## alpha-Y2Si2O7 (P-1), 300 K
r2SCAN meta-GGA results
third- to second-order force ratio F_3/F_2 in percent at classical thermal displacements: 13
% of heat-carrying phonon scattering from 4ph processes: 10
Wigner coherence term as a percentage of total κ_L: 28

## Zr2Nb4In3C3 (C2/c)
r2SCAN meta-GGA results
ω_p: 2.83 eV
Fermi-surface rms average of v_F: 3.85 ×10⁵ m/s
bulk resistivity × electron mean free path: 26.2 ×10⁻¹⁶ Ω m²
minimum plasma frequency: 1.93 eV
Drude plasma energy (maximum over directions): 3.21 eV
ρλ product along the best axis: 21.2 ×10⁻¹⁶ Ω m²

## Ga3AlN2As2 (R3m)
DFT (PBEsol) results
lowest ω_opt(Γ) (< 0 if imaginary): 51.47 cm⁻¹

## monoclinic HfO2 (P21/c), N on O's site next to Si on Hf's site
HSE06 hybrid DFT results
remark: some electrons of N_O–Si_Hf(-3) may be the host's own
M_tot (q = -3): 0 μ_B

## Cu2SiS3 (Imm2), holes
r2SCAN + spin-orbit coupling results
remark: The undoped crystal's own electrons and holes change the coefficient by 10 μV/K or more up to 10¹⁹ per cm³ at 600 K and up to 10²⁰ at 900 K, and the second set's often at heavier doping and lower temperature too. Those values, of which some even have their sign reversed, hang on the gap, and on giving electrons and holes the same relaxation time. r2SCAN usually makes a gap too narrow. HSE06 gives these bands a gap of 1.14 eV
thermopower at 300 K for a doping level of 1e+18 cm⁻³: 592 μV K⁻¹
thermopower at 300 K for a doping level of 1e+19 cm⁻³: 395 μV K⁻¹
thermopower at 300 K for a doping level of 1e+20 cm⁻³: 198 μV K⁻¹
thermopower at 300 K for a doping level of 1e+21 cm⁻³: 35 μV K⁻¹

## RbLaSeS (R3m), 300 K
r2SCAN+rVV10 results
a-axis lattice thermal conductivity: 3.6 W/(m·K)
lattice thermal conductivity κ_l in the b direction: 3.6 W/(m·K)
κ_L along c: 1.9 W/(m·K)

## La5Si3O (I4/mcm)
r2SCAN, with independent particles results
extinction coefficient κ of the film at a wavelength of 365 nm: 2.24
film RI at 365 nm: 2.19

## Ag2In2GeSe6 (Cc), neutral Ag vacancy (site 1 of 2), 44-atom cell, from the pure elements
SCAN results
remark: doubtful: it includes the strain energy of another functional's geometry
defect formation enthalpy ΔH_f: 0.98 eV

## Mg2Pt9In (P4/mmm)
r2SCAN meta-GGA results
ω_p: 5.03 eV
Fermi-surface rms average of v_F: 4.33 ×10⁵ m/s
bulk resistivity × electron mean free path: 9.44 ×10⁻¹⁶ Ω m²
minimum plasma frequency: 4.10 eV
Drude plasma energy (maximum over directions): 5.44 eV
ρλ product along the best axis: 8.12 ×10⁻¹⁶ Ω m²

## TlCeMgBr6 (P-31c)
HSE06 hybrid DFT results
calculated VBM–CBM gap: 4.50 eV

## YZr2N3 (I4/mmm), (001) surface plane, 20.9 Å slab
HSE06 hybrid DFT results
E_vac − E_F: 1.98 eV

## BiO2 (C2/c)
r2SCAN+rVV10 results
bulk elastic modulus: 93 GPa

## Ba3MgGa4 (Pmmn)
r2SCAN meta-GGA results
DOS at E_F: 0.37 per eV per atom

## Nb5Mn4Fe (P4/mmm)
r2SCAN meta-GGA results
imaginary dielectric function ε_2 (interband only) at 3 eV: 28
imaginary dielectric function ε_2 (interband only) at 5 eV: 17

## Na2Zn2O3 (P4_32_12)
r2SCAN meta-GGA results
electron density-of-states effective mass: 0.30 m0
CB effective density of states at 300 K: 4.1e+18 cm^-3
ΔE to next CB: 2.33 eV
m_h: 2.9 m0
hole density-of-states effective mass: 4.6 m0
300 K effective density of valence-band states N_V: 2.5e+20 cm^-3

## AgCu4In3 (P3m1)
DFT-LDA results
remark: doubtful
density of states N(E) averaged over approximately E_F ± 0.2 eV: 0.319 states/eV per atom

## P6_3/mmc PtSn(10-11)/Fm-3m CoO(100) stack
r2SCAN+rVV10 results
remark: this method failed a lab check: work of separation
interfacial work of separation: 1.42 J m-2

## Ca3Au2Zn2Sb4 (P-3m1), ε_biax = +2.4% in the (0001) plane
r2SCAN meta-GGA results
out-of-plane strain ε_⊥ for the (0001) orientation: -1.910 %

## RbAuZrTe3 (P2_1/m)
r2SCAN+rVV10 results
electron density-of-states effective mass: 0.89 m0
CB effective density of states at 300 K: 2.1e+19 cm^-3
ΔE to next CB: 0.10 eV
m_h: 0.44 m0
hole density-of-states effective mass: 0.82 m0
300 K effective density of valence-band states N_V: 1.9e+19 cm^-3

## Pt2CuIn (Pmmm)
DFT (PBEsol) results
ΔE (vs. I4/mmm phase): 44.00 meV/atom
Poisson's ratio (Voigt–Reuss–Hill average): 0.356
polycrystalline longitudinal sound velocity: 4.249 km s⁻¹
S-wave velocity of the polycrystalline material: 2.008 km s⁻¹
elastic-constant Debye temperature T_D: 271.7 K

## AuSnIn2 (Pm), lattice fixed to that of AuAgIn2
HSEsol results
density of states N(E) averaged over approximately E_F ± 0.2 eV: 0.318 states/eV per atom
average Fermi velocity: 11.35 10⁵ m/s

## In6GaP2Sb5 (R3m)
DFT (PBEsol) results
average volume per atom: 31.0 Å³ per atom

## Hf2TiNbC4 (P2/m)
r2SCAN meta-GGA results
V_zz at the Ti nucleus: -0.83 ×10²¹ V/m²
EFG asymmetry (Ti): 0.59
magnitude of the Ti quadrupole coupling constant: 4.94 MHz
highest nuclear quadrupole resonance frequency of titanium: 1.02 MHz
V_zz at the Nb nucleus: 1.53 ×10²¹ V/m²
EFG asymmetry (Nb): 0.95

## MnAl2 (Pnma)
r2SCAN meta-GGA results
⟨ε_2^inter⟩ (800–2500 nm): 40

## Mg2Pd2AgZn5 (P4/mbm)
r2SCAN meta-GGA results
avg. Bader charge (Mg): 1.58 e
avg. Bader charge (Pd): -1.33 e
avg. Bader charge (Ag): -0.34 e
avg. Bader charge (Zn): -0.03 e

## CaNbF7 (P21/m), holes
HSE06 + spin-orbit coupling results
peak τ-scaled power factor σS²/τ at 300 K: 8.5 ×10¹⁰ W/(m K² s)
peak τ-scaled power factor σS²/τ at 600 K: 14 ×10¹⁰ W/(m K² s)
peak τ-scaled power factor σS²/τ at 900 K: 16 ×10¹⁰ W/(m K² s)

## BaGeF6 (R-3m), substitutional Al impurity at the Ge site
r2SCAN with HSE06 band edges results
remark: further charges may be stable
(0/1-) defect level above the top of the valence band: 2.89 eV
(0/1-) defect level below the bottom of the conduction band: 5.68 eV

## Y6Cu5Ga (Cmmm)
r2SCAN meta-GGA results
imaginary dielectric function ε_2 (interband only) at 0.5 eV: 79
imaginary dielectric function ε_2 (interband only) at 0.75 eV: 52
imaginary dielectric function ε_2 (interband only) at 1 eV: 31
imaginary dielectric function ε_2 (interband only) at 1.25 eV: 16
imaginary dielectric function ε_2 (interband only) at 1.5 eV: 11
imaginary dielectric function ε_2 (interband only) at 2 eV: 9.2

## CuS2 (Pa-3)
r2SCAN meta-GGA results
bulk elastic modulus: 87 GPa
observed: bulk modulus 99 GPa (powder, synchrotron X-ray diffraction in a diamond anvil cell to 29.6 GPa)

## NbNi9In2 (P4/mmm)
r2SCAN meta-GGA results
magnetization: 0.053 T
DOS spin polarization at E_F: -72 %

## Zr4GaC3 (P6_3/mmc)
r2SCAN meta-GGA results
absorption cross section per particle volume (C_abs/V) for a small sphere immersed in water, 400 to 700 nm: 16 μm²/μm³
absorption cross section per particle volume (C_abs/V) for a small sphere immersed in water, 700 to 1350 nm: 5.4 μm²/μm³

## TaC/β-Ga2O3(001)
r2SCAN with HSE06 band edges results
remark: this method failed its lab check
n-type Schottky barrier: -0.10 eV
p-type Schottky barrier: 4.29 eV